| compound | space group | case | method | remark | result | observed |
|---|---|---|---|---|---|---|
| tetragonal TiAs2 | I4/mcm, #140 | - | r2SCAN | - | computed VBM–CBM gap 0.00 eV | - |
| tunisite (NaCa2Al4(CO3)4(OH)8Cl) | - | - | HSE06 | - | computed minimum direct band gap 7.25 eV; bandgap calculated with spin–orbit coupling (SOC) 7.22 eV | - |
| NaCl-type BaPo | - | temperature: 300, mass of: Ba, mass: 60.0 | Boltzmann equation in the hybrid HSE06, with Ba's mass set to 60 | - | κC/(κP + κC) at T = 300 K (phonon BTE, HSE06, mass substitution on one element) 0.99 %; proportion of heat-carrying phonon scattering due to 4-phonon interactions at 300 K (Peierls-Boltzmann equation, HSE06 hybrid functional, one element assigned a different mass) 11.6 %; κL-weighted median phonon MFP at 300 K (HSE06 BTE, one element's atomic mass modified) 55.9 nm; HSE06 phonon BTE thermal conductivity in the a direction at 300 K with a modified mass for one atomic species 4.14 W/m·K; HSE06 phonon thermal conductivity in the b direction at 300 K from Boltzmann transport theory with one element's mass artificially altered 4.14 W/m·K; HSE06 phonon thermal conductivity in the c direction at 300 K from the Boltzmann transport equation with the mass of one atomic species changed 4.14 W/m·K | - |
| orthorhombic Cu3PSe2S2 | Pmn21, #31 | arsenic substitutional on sulfur (AsS), under the most favorable growth conditions for the defect | r²SCAN with HSE06 band edges | - | ΔHf (EF = E_VBM + Eg/2) 0.73 eV | - |
| rhombohedral Ag3SF | R3, #146 | - | r2SCAN | - | average Bader volume of Ag 20.6 Å³; average Bader volume of S 20.1 Å³; average Bader volume of F 14.6 Å³ | - |
| P2S2Se | R-3m | - | PET-OMat-S+D3(BJ) (machine-learned potential) | - | ΔHf 0.00 eV atom⁻¹ | - |
| monoclinic C3H5CuN4S | P21/c, #14 | - | r²SCAN+rVV10 | - | stiffness matrix element C11 32.4 GPa; stiffness matrix element C12 8.1 GPa; stiffness matrix element C13 16.5 GPa; stiffness matrix element C22 46.9 GPa; stiffness matrix element C23 14.1 GPa; stiffness matrix element C33 44.4 GPa | - |
| triclinic C22H24CdCl2N8O2S2 | P-1, #2 | - | r2SCAN | - | r2SCAN band gap without spin-orbit coupling 3.44 eV | - |
| monoclinic C8H2Cl5N | P21/m, #11 | - | HSE06 | - | computed VBM–CBM gap 3.46 eV | - |
| Zr2Se3 | C2/c | - | r2SCAN | - | bulk modulus 79 GPa | - |
| Au3AlO4 | P-1 | - | HSE06 | - | computed minimum direct band gap 1.11 eV | - |
| trigonal Ho2O2S | P-3m1, #164 | free holes | r²SCAN + SOC | - | thermoelectric power (TEP) at 600 K with doping of 1e+18 per cubic centimetre 674 μV/K; thermoelectric power (TEP) at 600 K with doping of 1e+19 per cubic centimetre 476 μV/K; thermoelectric power (TEP) at 600 K with doping of 1e+20 per cubic centimetre 283 μV/K; thermoelectric power (TEP) at 600 K with doping of 1e+21 per cubic centimetre 112 μV/K | - |
| AlB2-type CaSi2 | P6/mmm, #191 | at a pressure of 10 GPa | r2SCAN | - | frequency of the lowest Γ-point optical mode (negative values denote imaginary frequencies) 82.59 cm^-1 | - |
| cubic Zr6RuBr15 | Im-3m, #229 | - | r²SCAN+rVV10 | - | average Bader volume of Zr 13.8 Å³; average Bader volume of Ru 26.7 Å³; average Bader volume of Br 34.1 Å³ | - |
| rhombohedral BaPd12Ge6 | R-3m, #166 | - | r2SCAN | - | cell volume per atom 17.4 A^3/atom | - |
| orthorhombic ordered Hf0.5Ti0.5TaB2 | Pmm2, #25 | - | r2SCAN | - | reflectance at a wavelength of 450 nm 44 %; reflectance at a wavelength of 550 nm 45 %; reflectance at a wavelength of 633 nm 50 %; reflectance at a wavelength of 650 nm 51 % | - |
| triclinic RbTlFe2Br8 | P-1, #2 | - | r²SCAN+U+rVV10 shifted to the HSE06 gap | - | absorption threshold for vertical transitions at α = 1 μm⁻¹ 3.07 eV; computed absorption edge offset above Eg 0.11 eV; absorption threshold for vertical transitions at α = 10 μm⁻¹ 3.21 eV; α_dir(589 nm) 0.00 per μm; limiting efficiency of a 0.5-micrometre-thick solar cell based on the direct absorption spectrum 3.8 % | - |
| ML WSe2/a-Ga0.6Ti0.4O1.7 interface | - | - | r²SCAN with hybrid band edges | a learned potential made the glass; this method failed its lab check | CBM of Ga0.6Ti0.4O1.7 relative to WSe2 0.249 eV; VBM of WSe2 relative to Ga0.6Ti0.4O1.7 3.554 eV | - |
| orthorhombic Sr5Bi2Sb2 | Cmce, #64 | - | HSE06 | - | computed minimum direct band gap 0.76 eV; bandgap calculated with spin–orbit coupling (SOC) 0.15 eV; computed SOC-corrected minimum direct gap 0.43 eV | - |
| NaCl-type HoBi | - | - | r²SCAN+rVV10 | - | stiffness matrix element C11 155 GPa; stiffness matrix element C12 16.9 GPa; stiffness matrix element C44 26.6 GPa | - |
| hexagonal CaAgSb | P63mc, #186 | - | r²SCAN+rVV10 and r²SCAN | signs depend on the cell's orientation | d15 coefficient -3.3 pC/N; d31 coefficient -3.2 pC/N; d33 coefficient 11.4 pC/N | - |
| Sr2In2O5 | - | thin film exposing the (100) face, approximately 14 Å thick, indexed in the ordered unit cell, with Pb on the outermost Sr sites | PBEsol | - | IP 4.89 eV | - |
| rhombohedral perovskite LaAlO3 | - | - | r2SCAN | - | static dielectric constant 26.8 | static permittivity = 24 (perovskite, 300 K, length-dependent impedance measurement) |
| Pa-3 SrN2O6(100) on Pa-3 RuS2(100) | - | - | r²SCAN+rVV10 | - | work of interfacial separation 0.599 J m⁻²; smallest cross-interface atomic separation 2.19 angstrom; interfacial dipole shift 0.555 eV | - |
| tetragonal ordered ZnSn0.5Ge0.5P2 | I-4, #82 | electrons in the conduction band | r²SCAN + SOC | - | highest power factor normalised by the relaxation time at 300 K with a Seebeck coefficient of magnitude no less than 100 microvolts per K 14 ×10¹⁰ W/(m K² s) | - |
| monoclinic ordered Na1.5Li0.5SrO2 | Cm, #8 | (100)-plane biaxial strain: -2% | HSE06 | - | computed minimum direct band gap 4.430 eV | - |
| LiCo2Ni5 | Fmm2 | - | PBEsol+DMFT at 600 K with a fixed double counting, paramagnetic | - | gap in the paramagnetic DMFT spectral function 0.0 eV; mass enhancement m*/m from DFT+DMFT 2.20; DMFT Sommerfeld coefficient Cel/T per formula unit 146.8 mJ/(mol K²); maximum instantaneous local moment along a single axis (DMFT) 1.66 μ_B; max. long-lived local moment mz (DMFT, PM phase) 1.00 μ_B | - |
| monoclinic Gd6IrCl11 | C2/m, #12 | - | r²SCAN+rVV10 | - | number of electrons in occupied 5d states per Gd atom 1.7; DOS-weighted average of E − E_VBM over occupied Gd 5d states -3.72 eV; number of electrons in occupied 4f states per Gd atom 7.1; DOS-weighted average of E − E_VBM over occupied Gd 4f states -6.19 eV; number of electrons in occupied 5d states per Ir atom 7.9; DOS-weighted average of E − E_VBM over occupied Ir 5d states -2.72 eV | - |
| R3m BaTiO3(11-20) on I4/mcm BaTe2(112) | - | - | r²SCAN+rVV10 with HSE06 band edges | - | VBM of BaTiO3 relative to BaTe2 -3.25 eV; CBM of BaTiO3 relative to BaTe2 -0.665 eV | - |
| Cmc21 Si2N2O(100) with a P63/mmc Cr2AlC(0001) overlayer | - | - | r²SCAN+rVV10 | - | smallest cross-interface atomic separation 1.98 angstrom | - |
| tetragonal Lu2Ni3MnGe4 | P-4m2, #115 | - | MACE-MPA-0 (machine-learned potential) | - | frequency of the lowest Γ-point optical mode (negative values denote imaginary frequencies) 62.03 cm^-1 | - |
| orthorhombic Nb14RhIr | Cmmm, #65 | - | r2SCAN | - | bare intraband plasma frequency ħω_p 5.73 eV; smallest principal value of unscreened ħω_p 5.07 eV; lowest plasmon energy ħω_pl 11.26 eV; −ε′/ε″ (633 nm) 0.44; αs (opaque sample) 30 %; luminous transmittance of a 10 nm thick film 17 % | - |